1. Zr3Hf3N8 (space group R3): hybrid DFT (HSE06) computed least direct gap 1.73 eV
2. Bi2TlO4Br (space group P4/mmm): r²SCANh computed least direct gap 3.09 eV
3. BiPbK (space group P6_3mc): hybrid DFT (HSE06) computed least direct gap 0.55 eV
4. Sn5Sb2Te8 (space group P-3m1): hybrid DFT (HSE06) computed least direct gap 0.31 eV
5. thallium magnesium fluoride fluoroperovskite: DFT (r2SCAN) computed least direct gap 4.70 eV
6. Nb2Hf2Mg3S8 (space group Cm): hybrid DFT (HSE06) computed least direct gap 1.06 eV
7. GaPO4 (space group C2221): hybrid DFT (HSE06) computed least direct gap 6.65 eV; vs measured: GaPO4 (P3121): band gap = 7.1 eV
8. cesium sulfide (space group P-3m1): HSE06+D3 computed least direct gap 3.28 eV, density 3.88 g/cm³, energy above competing phases 130 meV/atom; vs measured: Cs2S (Pnma): density = 4.19 g/cm³ (direct density measurement)